RaEuAgS3 (space group C2/m)
functional: r2SCAN+rVV10
ρλ along the worst axis: 128 ×10⁻¹⁶ Ω m²
degree of transport spin polarisation: 97 %

Pd21Ge8 (space group I41/a), (110) surface
functional: r2SCAN+rVV10
specific surface energy: 1.80 J/m^2

Y2BeB2O7 (space group P-421m)
functional: PBEsol ΔSCF, scaled to measurement
estimated E_abs (Ce³⁺, lowest 4f→5d): 3.21 eV

Sc₂SeO₆ (space group No. 150)
functional: r²SCAN
ω_max: 805 cm-1
highest zone-centre LO frequency: 794 cm-1
⟨ωph⟩: 411 cm-1
Debye temperature from the mean phonon frequency: 789 K
widest gap in the phonon density of states: 15 cm-1
zero-point energy: 76.5 meV/atom

NaBeVO₄ (space group No. 82)
functional: r2SCAN shifted to the HSE06 gap
no(589 nm): 1.88
c-axis refractive index at 589 nm: 1.84

CaZrRuO₆ (space group No. 163), at 300 K
functional: r²SCAN
median phonon MFP for thermal transport: 26 nm
median vg of heat-carrying phonons: 2.9 km/s
median τ of heat-carrying phonons: 13 ps

Zn₂P₂Se₆ (space group No. 148)
functional: r2SCAN+rVV10
energy spacing of the two uppermost valence bands: 0.39 eV

La₄Ga₂Si₅ (space group No. 10)
functional: r²SCAN
interband contribution to ε2 at 3 eV: 13
interband contribution to ε2 at 5 eV: 8.6

Pb₂SiGe₂ (space group No. 8)
functional: HSE06
density of states N(E) averaged over approximately EF ± 0.2 eV: 0.121 states/eV per atom

LaRh₂Ge₂ (space group No. 139)
functional: r²SCAN
Ge 4s PDOS per atom integrated over occupied states: 1.3
normalized first moment of the occupied Ge 4s projected density of states about EF: -9.41 eV
Ge 4p PDOS per atom integrated over occupied states: 2.7
normalized first moment of the occupied Ge 4p projected density of states about EF: -3.64 eV

LaCo2Sn2 (space group C2/m)
functional: r²SCAN
⟨V_Bader⟩(La): 22.8 Å^3
⟨V_Bader⟩(Co): 16.9 Å^3
⟨V_Bader⟩(Sn): 24.4 Å^3

TiVI₆ (space group No. 162)
functional: r2SCAN+U+rVV10
largest local spin moment inside an integration sphere: 2.51 μ_B

LiMg₆Ga₃ (space group No. 186), wavelength: 300, thickness: 10
functional: PBEsol
CIELAB yellow-blue coordinate b*: 0.0
chroma in the L*a*b* color space: 0.0
solar absorption efficiency of a flat surface: 22 %
T_vis (daylight, 10 nm thick film): 16 %
width of the spectral range with hyperbolic behavior: 0.00 eV
ΔR between polarizations at 300 nm: 8 points

PbSnTe₂ (space group No. 123), neutral tellurium vacancy, site 1b at 0 0 0.5, Te-rich
functional: r2SCAN+rVV10
unrelaxed defect formation energy: 2.59 eV
total magnetic moment change ΔM: 0.0 μ_B

MgBi₂Te₄ (space group No. 166), two-dimensional structure, 2 layers
functional: LDA
E_vac − E_VBM: 5.15 eV

MgAl₂SiN₄ (space group No. 121), nitrogen vacancy
functional: r2SCAN with HSE06 band edges
PL band width W(300 K) for electron capture by the +2 state: 0.65 eV